Simulation summary

With DFT-r2SCAN, we obtain for CaGaAl (space group P-6m2, hexagonal) an average Bader charge of Ca of 1.36 e, an average Bader charge of Ga of -2.01 e and an average Bader charge of Al of 0.65 e. Calculations on La₄PtN₂ (space group Cmcm, orthorhombic) with DFT-r2SCAN yield a (ρλ)_max (worst transport axis) of 26.9 ×10⁻¹⁶ Ω m² and a transport spin polarization of 7 %. With r2SCAN+D3(BJ), we obtain for Hf₃TeSe₅ (space group P31m, trigonal) a directional harmonic mean hole mass ⟨1/mh*⟩⁻¹ of 0.262 m_0. Calculations on Ca3Mg2P2S2 (space group R-3m) (temperature: 300, grain: 20) with Boltzmann equation in PET-MAD, on a structure that the potential relaxed and DFT didn't yield a proportion of lattice thermal conductivity due to interband phonon tunnelling at room temperature (Boltzmann transport, machine-learned interatomic potential) of 3.43 %, a four-phonon scattering fraction for heat-carrying phonons at room temperature (BTE, MLIP) of 11.0 %, a thermal-conductivity-weighted median phonon mean free path at room temperature from the BTE with a machine-learning interatomic potential of 20.7 nm, a BTE-calculated a-axis lattice thermal conductivity κL at room temperature using a machine learning potential (MLP) of 7.97 W m⁻¹ K⁻¹, a MLIP-BTE κl ∥ b at room temperature of 7.97 W m⁻¹ K⁻¹ and a c-axis lattice thermal conductivity at room temperature from the Boltzmann transport equation with a machine-learned potential of 6.20 W m⁻¹ K⁻¹. Calculations on the hexagonal TaSi₂ (10-10)/cubic SrTiO₃ (110) interface with r2SCAN+rVV10 (remark: this method failed a lab check: work of separation) yield a work of separation of 1.95 J/m2. Calculations on Nd₄N₂Se₃ (space group C2/c, monoclinic) (at 300 K) with DFT-r2SCAN yield an a-axis lattice thermal conductivity of 1.9 W m⁻¹ K⁻¹, a κph ∥ b of 2.0 W m⁻¹ K⁻¹ and a phonon thermal conductivity parallel to c of 2.1 W m⁻¹ K⁻¹. Calculations on Mg₂ScCu (space group P4mm, tetragonal) with DFT-PBEsol yield an electrical resistivity at 300 K of 12.0 μΩ-cm. Calculations on CuInHfSeS₂ (space group Cmcm, orthorhombic) with DFT-r2SCAN yield a frequency of the strongest IR mode of 137 1/cm, an absolute infrared intensity of the most intense band of 1088 km/mol, a combined IR intensity of all vibrational modes of 2860 km/mol and a highest polar longitudinal optical phonon frequency of 304 1/cm. With r2SCAN+rVV10, we obtain for Ba₂Au₂Sb (space group C2/m, monoclinic) an average interband contribution to Im(ε) in the 800–2500 nm range of 12. Calculations on Er₆Ni₂Sn (space group Immm, orthorhombic) with DFT-r2SCAN yield a L* of 77, an a* (CIELAB colour) of 1, a b* of 3 and a C* (CIELAB color) of 4. Calculations on BaCaZnSb₂ (space group Cmc2₁, orthorhombic) with r2SCAN with spin–orbit coupling (remark: The undoped crystal's own electrons and holes change the coefficient by 10 μV/K or more up to 10¹⁸ per cm³ at 300 K, up to 10¹⁹ at 600 K and up to 10¹⁹ at 900 K, and the second set's often at heavier doping and lower temperature too. Those values, of which some even have their sign reversed, hang on the gap, and on giving electrons and holes the same relaxation time. r2SCAN usually makes a gap too narrow. HSE06 gives these bands a gap of 0.36 eV) yield an undoped electrical conductivity over relaxation time along the a axis at room temperature of 0.029 ×10¹⁸ per Ω m s, an undoped electrical conductivity over relaxation time along the a axis at 600 K of 0.66 ×10¹⁸ per Ω m s, an undoped electrical conductivity over relaxation time along the a axis at 900 K of 2.4 ×10¹⁸ per Ω m s, an intrinsic b-axis conductivity normalised by the relaxation time τ at room temperature of 0.0079 ×10¹⁸ per Ω m s, an intrinsic b-axis conductivity normalised by the relaxation time τ at 600 K of 0.17 ×10¹⁸ per Ω m s and an intrinsic b-axis conductivity normalised by the relaxation time τ at 900 K of 0.62 ×10¹⁸ per Ω m s. Calculations on Hf₃Zr₃MnBi₂ (space group P-62m, hexagonal) with DFT-r2SCAN yield an average Bader charge of Hf of 0.77 e, an average Bader charge of Zr of 1.04 e, an average Bader charge of Mn of -2.02 e and an average Bader charge of Bi of -1.70 e. Experiment gives USbTe (P4/nmm) a band gap of 0 eV (a metal, no gap). With r2SCAN+rVV10, we obtain for USbTe (space group P4/nmm, tetragonal) a computed electronic band gap Eg with SOC included of 0.00 eV. With r2SCAN+U+rVV10, we obtain for CsLiMoBr₆ (space group C2, monoclinic) an E_VBM − E_VBM(opposite spin) of 0.29 eV and a CBM offset between the two spin channels of 1.45 eV. Calculations on RbFeNbS₃ (space group P2₁/m, monoclinic) with r2SCAN shifted to the HSE06 gap yield a computed offset of the absorption onset above the band gap of 0.14 eV, an optical absorption edge at 10 μm⁻¹ (direct transitions only) of 0.89 eV, an optical absorption coefficient for vertical transitions at a wavelength of 589 nm of 23 per μm and an ideal solar cell efficiency η (thickness L = 0.5 μm, direct absorption) of 18.7 %. Calculations on LaCuMg₂S₄ (space group Cmcm, orthorhombic) with DFT-r2SCAN yield an electron occupation of the 5d subshell per lanthanum atom of 1.8, an electron occupation of the 4f subshell per lanthanum atom of 0.2, a centre of gravity of the occupied La 4f states with respect to the top of the valence band of -1.92 eV, an electron occupation of the 3d subshell per copper atom of 9.7, a centre of gravity of the occupied Cu 3d states with respect to the top of the valence band of -2.02 eV and an electron occupation of the 3p subshell per sulfur atom of 5.1. Calculations on YSbO₄ (space group P2₁/c, monoclinic) with DFT-r2SCAN yield an average Bader volume per Y atom of 12.3 Å³, an average Bader volume per Sb atom of 9.0 Å³ and an average Bader volume per O atom of 13.4 Å³. With r2SCAN+U+rVV10, we obtain for TlCu(CO₃)(OH) (space group P6₃/m, hexagonal) an abs(m_spin) on Cu (SOC) of 0.73 μ_B and a total spin moment M_spin with spin–orbit coupling (SOC) of 1.00 μB per formula unit. Calculations on C₁₂H₁₂Eu₂O₁₆ (space group P-1, triclinic) with r2SCAN+rVV10 yield a stiffness coefficient c24 of 17.1 GPa, a stiffness coefficient c25 of 12.6 GPa, a stiffness coefficient c26 of 5.7 GPa, a stiffness coefficient c34 of 25.8 GPa, a stiffness coefficient c35 of -2.0 GPa and a stiffness coefficient c36 of 5.4 GPa. Calculations on Ti₃SeCl₇ (space group P3, trigonal) with r2SCAN+U+rVV10 yield a Pugh's ratio B/G of 1.68, a speed of longitudinal sound waves of 3.45 km s⁻¹, a transverse elastic wave velocity vt of 1.99 km s⁻¹, an average sound velocity of 2.21 km s⁻¹, a Debye temperature TD of 229 K and a lower limit of lattice thermal conductivity of 0.50 W m⁻¹ K⁻¹. Calculations on MgZn₂Se₃ (space group P31m, trigonal) with DFT-PBEsol (remark: without LO-TO splitting) yield a highest-frequency Γ mode without LO–TO splitting of 294 1/cm. Calculations on Rb₂Ga₃ (space group I4/mmm, tetragonal) with DFT-r2SCAN yield an n-type DOS effective mass of 0.78 m_0, a 300 K effective density of conduction-band states NC of 1.7e+19 cm⁻³, an energy difference between the first and second conduction bands of 0.26 eV, an effective mass of holes of 0.85 m_0, a hole density-of-states effective mass of 1.9 m_0 and an effective density of states in the valence band at room temperature of 6.5e+19 cm⁻³. With r2SCAN with HSE06 band edges, we obtain for Ce on Sm's site in Sm(SeO3)Cl (space group Pnma) (remark: 4f levels left out) a trap level Et − Ev (+/0) of 2.25 eV, a trap depth Ec − Et (+/0) of 3.80 eV, a trap level Et − Ev (0/2−) of 4.72 eV, a trap depth Ec − Et (0/2−) of 1.32 eV, a trap level Et − Ev (2−/3−) of 4.77 eV and a trap depth Ec − Et (2−/3−) of 1.27 eV. With DFT-r2SCAN, we obtain for Ba4AuIn (space group C2/c) a volume of 45.5 Å³ per atom. Calculations on layered LiNbO₂ with DFT-HSE06 yield a computed VBM–CBM gap of 2.40 eV. With vdW-DF2, we obtain for MgZrNi₂ (space group Fm-3m, cubic) a softest optical mode frequency at q = 0 (negative if unstable) of 116.0 1/cm. Calculations on ZnTa₂O₆ (space group Pbcn, orthorhombic) with DFT-r2SCAN yield a heat capacity per unit mass at room temperature of 0.329 J g⁻¹ K⁻¹. Calculations on NiFeCrO₄ (space group Imma, orthorhombic) (start: r²SCAN) with G₀W₀@r2SCAN yield a fundamental gap from single-shot GW on top of r²SCAN of 2.23 eV, a minimum spin-conserving direct band gap (r2SCAN+G0W0) of 2.33 eV, a spin splitting of the conduction band edge (r2SCAN+G0W0) of 1.16 eV and a spin splitting ΔE_VBM (G₀W₀/r²SCAN) of 0.30 eV. Calculations on GeF4 (space group I4/mmm) with r2SCAN+rVV10 yield an E_f of -2.56 eV per atom. Calculations on C₁₀H₁₀Na₂O₈S₂ (space group P2₁/c, monoclinic) with r2SCAN+rVV10 yield an average Bader charge of Na of 0.90 e, an average Bader charge of H of 0.30 e, an average Bader charge of C of -0.05 e, an average Bader charge of O of -1.39 e and an average Bader charge of S of 3.40 e. With DFT-r2SCAN, we obtain for BaPd₃Pt₂ (space group P6/mmm, hexagonal) an incompressibility of 127 GPa. With r2SCAN+rVV10 with HSE06 band edges, we obtain for interstitial Mo in 2H-WSe2 (space group P63/mmc) (in the growth that favours it most) (remark: further charges may be stable) a defect formation energy of the -3 charge state for EF at the valence band edge of 10.32 eV and a defect formation energy of the -4 charge state for EF at the valence band edge of 12.29 eV.